{"compound": "YBi2Cu2O4Se2", "space_group": "#139", "experiment": "volume = 16.58 Å³/atom (diffraction)", "method": "r2SCAN+rVV10", "mean atomic volume V_at (T = 300 K) [Å³ per atom]": 16.78, "mass density at room temperature [g/cm³]": 7.70, "static bulk modulus [GPa]": 72, "bulk modulus at 0 K [GPa]": 70, "bulk modulus at room temperature [GPa]": 67, "constant-pressure heat capacity at room temperature [J/(mol K)]": 248}
{"compound": "Sr-Fe-Al compound SrFe2Al10", "space_group": "#63", "method": "r²SCAN", "hull distance [meV/atom]": 33, "E_coh [eV atom⁻¹]": 3.82, "N(E_F) [per eV per atom]": 0.31, "unrenormalised electronic heat capacity coefficient [mJ/(mol K²)]": 9.5, "ρ [g/cm³]": 3.71}
{"compound": "Pr2Al3Ge4", "space_group": "Cmce", "method": "r²SCAN", "hull distance [meV/atom]": 58, "N(E_F) [per eV per atom]": 0.24, "unrenormalised electronic heat capacity coefficient [mJ/(mol K²)]": 5.04, "ρ [g/cm³]": 5.90}
{"compound": "Sc-Au compound Sc2Au", "space_group": "#62", "system": "element: Au", "method": "PBEsol, harmonic", "edge ratio ν_high/ν_low of the lowest-frequency vibrational band gap calculated with PBEsol (1 if no gap opens)": 1.22, "harmonic ZPVE at the GGA-PBEsol level [meV/atom]": 28.3, "S_vib (298 K, PBEsol) [J/(mol K)]": 109.5, "normalized first moment of the Au partial phonon DOS (PBEsol) [cm-1]": 82, "PBEsol ⟨F⟩ of Au [N/m]": 96, "one-dimensional root mean square displacement of gold atoms at 0 K (PBEsol) [angstrom]": 0.0348}
{"compound": "Sc8OsAg2", "space_group": "C2/m", "method": "r²SCAN", "hull distance [meV/atom]": 0.0, "E_coh [eV atom⁻¹]": 4.44, "N(E_F) [per eV per atom]": 0.30, "unrenormalised electronic heat capacity coefficient [mJ/(mol K²)]": 7.7, "ρ [g/cm³]": 5.38, "formation enthalpy with spin-orbit coupling [eV atom⁻¹]": -0.251}
{"compound": "titanium nickel phosphide Ti4Ni2P3", "space_group": "#38", "method": "r2SCAN, harmonic", "upper bound over lower bound of the lowest forbidden phonon frequency range (DFT-r2SCAN, 1 if there is none)": 1.04, "r2SCAN zero-point vibrational energy [meV/atom]": 48.5, "r²SCAN-calculated S_vib at 298 K [J/(mol K)]": 204.3}
{"compound": "sodium silver indium bromide NaAgInBr6", "space_group": "#149", "method": "r2SCAN+rVV10", "hull distance [meV/atom]": 48, "E_coh [eV atom⁻¹]": 2.66, "N(E_F) [per eV per atom]": 0.61, "unrenormalised electronic heat capacity coefficient [mJ/(mol K²)]": 12.96, "ρ [g/cm³]": 4.62}
{"compound": "La2PdAu3Zn4", "space_group": "P-4m2", "method": "r²SCAN", "hull distance [meV/atom]": 27, "E_coh [eV atom⁻¹]": 3.44, "N(E_F) [per eV per atom]": 0.62, "unrenormalised electronic heat capacity coefficient [mJ/(mol K²)]": 14.7, "ρ [g/cm³]": 10.09, "formation enthalpy with spin-orbit coupling [eV atom⁻¹]": -0.647}
{"compound": "Y3Ni2CuAl3", "space_group": "P-62m", "method": "PBEsol+DMFT", "Sommerfeld coefficient γ [mJ/(mol K²)]": 14.571}
{"compound": "ScGaO3", "space_group": "C2/c", "method": "r²SCAN", "heat capacity at 50 K and constant volume [J/(mol K)]": 9.5, "heat capacity at 100 K and constant volume [J/(mol K)]": 33.0, "heat capacity at 200 K and constant volume [J/(mol K)]": 71.0, "heat capacity at 298 K and constant volume [J/(mol K)]": 92.5, "heat capacity at 600 K and constant volume [J/(mol K)]": 114.5, "heat capacity at 1000 K and constant volume [J/(mol K)]": 121.0}
{"compound": "niobium gold carbide Nb2AuC", "space_group": "#166", "method": "r²SCAN", "hull distance [meV/atom]": 0.0, "E_coh [eV atom⁻¹]": 6.45, "N(E_F) [per eV per atom]": 0.51, "unrenormalised electronic heat capacity coefficient [mJ/(mol K²)]": 4.80, "ρ [g/cm³]": 10.9, "formation enthalpy with spin-orbit coupling [eV atom⁻¹]": -0.481}
{"compound": "compound PtGa2", "method": "r²SCAN", "relative formation volume ΔV_f/V_elements [%]": -2.71, "heat of formation (ΔH_form) [kJ/mol]": -182.34, "ΔE vs. competing phases [kJ/mol]": -12.48, "Young's modulus [GPa]": 66.700, "bulk modulus of elasticity [GPa]": 135.4, "shear modulus (μ) [GPa]": 23.5}